Calculated properties

Task: estimate the r²SCAN+rVV10 result for F2OS (P21/c, No. 14).
Answer: number of 3p electrons per sulfur atom in filled states 2.0, mean energy of the filled sulfur 3p states measured from the valence band edge -5.00 eV, number of 2p electrons per oxygen atom in filled states 4.7, mean energy of the filled oxygen 2p states measured from the valence band edge -2.57 eV, number of 2p electrons per fluorine atom in filled states 5.4 and mean energy of the filled fluorine 2p states measured from the valence band edge -4.31 eV

Q: What does DFT (r2SCAN) give for As2RuSrV (I-4m2, No. 119) (remark: With all its spins parallel, the crystal lies 24 meV per spin above this order in r2SCAN, which is far more than in the model. So its spins don't follow the model, and none of these values can be relied on)?
A: The paramagnetic Curie–Weiss temperature is 224 K.

Q: What does DFT (r2SCAN) give for Ge2InLaMg (P3m1, No. 156)?
A: The elastic modulus c11 is 126 GPa, the elastic modulus c12 is 30.8 GPa, the elastic modulus c13 is 34.1 GPa, the elastic modulus c33 is 108 GPa, the elastic modulus c44 is 43.6 GPa and the elastic modulus c14 is 6.5 GPa.

Q: What does hybrid DFT (HSE06) give for Cl8LiNa2Np (P2/m, No. 10)?
A: The calculated minimum vertical gap between the valence and conduction bands is 1.44 eV.

Q: What does r²SCAN+rVV10 with HSE06 band edges give for wolframite InNbO4(010)/rhombohedral GaF3(01-12)?
A: The VBO (InNbO4 relative to GaF3) is 2.76 eV and the CBO (InNbO4 relative to GaF3) is -0.129 eV.

Task: estimate the DFT (r2SCAN) result for Ag2Y3Zn7 (R-3m, No. 166).
Answer: Zn–Zn nearest-neighbor distance 2.66 Å, minimum Ag–Zn interatomic distance 2.69 Å, minimum Y–Zn interatomic distance 3.08 Å and minimum Y–Ag interatomic distance 3.12 Å

Q: What does r²SCAN with HSE06 band edges give for an iron interstitial defect (Fe_{i}) in wurtzite GaN (P63mc, No. 186)?
A: The zero-phonon transition energy for hole capture by the q = +1 defect is 1.75 eV, the reorganisation energy λ for hole capture by a centre of charge +1 is 0.56 eV, the average phonon energy for hole capture in charge state +1 is 69 meV, the lower-bound estimate of the Huang–Rhys parameter S for hole trapping in charge state +1 is 8.1, the classical energy barrier for hole capture by multiphonon emission at charge +1 is 0.64 eV and the emission peak energy for radiative hole capture in charge state +1 is 1.19 eV.

Task: estimate the DFT (r2SCAN) result for Sc2Ir5P2 (P4/mmm).
Answer: elastic modulus c11 399 GPa, elastic modulus c12 149 GPa, elastic modulus c13 155 GPa, elastic modulus c33 392 GPa, elastic modulus c44 119 GPa and elastic modulus c66 152 GPa

Q: What does r²SCAN0 give for Cu3KS2 (C2/m, No. 12) (r2SCAN-optimized structure)?
A: The calculated bandgap energy is 2.45 eV.
In experiments on it, the band gap is 1.46 eV (powder, UV-vis absorption).

Q: What does hybrid DFT (HSE06) give for FeO6ScTe (P42nm, No. 102)?
A: The calculated minimum vertical gap between the valence and conduction bands is 3.30 eV and the calculated band gap including spin-orbit coupling is 3.27 eV.

Task: estimate the DFT (r2SCAN) result for HfSc6Zr3 (P21/m, No. 11).
Answer: EFG tensor eigenvalue V_zz for Hf -15.4 ×10²¹ V/m², electric field gradient asymmetry η at the hafnium nucleus 0.30, absolute value of the nuclear quadrupole coupling constant of hafnium 1258 MHz and highest ν_NQR(Hf) 267 MHz

Task: estimate the hybrid DFT (HSE06) result for a manganese-for-silicon substitution (Mn_{Si}) in non-crystalline Hf18.18Si18.18N18.18O45.45 (site-averaged) (remark: this method failed its lab check in oxides; a learned potential made the glass; only 3 of 6 sites gave a value).
Answer: U_eff (q = 0) 0.59 eV